Computed values

tetragonal scandium copper silicide Sc2CuSi2 in P4/mbm; r²SCAN; V/N 16.6 Å³/atom
trigonal lead arsenide Pb2As in P-3m1; r2SCAN+rVV10; V/N 28.9 Å³/atom
stishovite (SiO2) in P42/mnm; r2SCAN+D4; V/N 7.7 Å³/atom [measured: volume 7.77 Å³/atom (diffraction)]
c-BAs, +1.2% uniaxial deformation along [111]; GFN1-xTB (tight binding); V/N 13.2 Å³/atom [measured: unstrained BAs (F-43m): volume 13.63 Å³/atom (diffraction)]
NaCl-type TlBr; revPBE; V/N 42.2 Å³/atom [measured: TlBr (Pm-3m): volume 31.52 Å³/atom (diffraction)]
tetragonal titanium tantalum vanadium carbide TiTa2VC4 in P4/mmm; r²SCAN; V/N 10.4 Å³/atom
TaB2Se4 in P3m1; r²SCAN; V/N 19.6 Å³/atom
rock-salt SrSe, under 6 GPa; PET-OMat-S (machine-learned potential); V/N 27.9 Å³/atom [measured: SrSe (Fm-3m) at ambient pressure: volume 30.23 Å³/atom (diffraction)]
LiMgAl2 in F-43m; r²SCAN; V/N 17.4 Å³/atom
Na2O in Fm-3m, at 2.5 GPa; r²SCAN; V/N 13.4 Å³/atom [measured: Na2O (Fm-3m) at ambient pressure: volume 14.25 Å³/atom (diffraction)]
rhombohedral InSbF6 in R-3; r²SCAN; V/N 16.4 Å³/atom
rhombohedral strontium platinum arsenide Sr6PtAs in R-3; r²SCAN; V/N 44.6 Å³/atom
tetragonal calcium cadmium nitride CaCd2N in P4/nmm; PBE; V/N 19.1 Å³/atom
orthorhombic InGaBAs3 in Imm2; r²SCAN; V/N 21.2 Å³/atom
trigonal sodium yttrium fluoride NaYF4 in P3; r²SCAN; V/N 12.0 Å³/atom
wolframite-type ScTaO4; LDA; V/N 11.2 Å³/atom
rhombohedral ordered In0.5Al0.5N in R3m, biaxial ε∥ = +0.5%, (0001) plane; PET-MAD-S 1.6 (machine-learned potential); V/N 13.0 Å³/atom
tetragonal iron cobalt boride Fe2CoB in I-4; r²SCAN; V/N 9.7 Å³/atom
orthorhombic hafnium osmium germanide HfOsGe in Pnma; r²SCAN; V/N 16.5 Å³/atom
monoclinic lithium silver fluoride LiAgF4 in C2/c; HSE06; V/N 12.8 Å³/atom
rhombohedral NaCo(CO3)2 in R-3c; r²SCAN; V/N 9.7 Å³/atom
tetragonal cadmium iron oxide CdFeO2 in P4/mmm, under 1.5 GPa; PBEsol; V/N 11.3 Å³/atom
CuAu-ordered Ga2PAs in P-4m2; PBEsol; V/N 21.3 Å³/atom
tetragonal strontium silver phosphide SrAgP in I41md; r²SCAN; V/N 23.7 Å³/atom [measured: SrAgP (P63/mmc): volume 23.09 Å³/atom (diffraction)]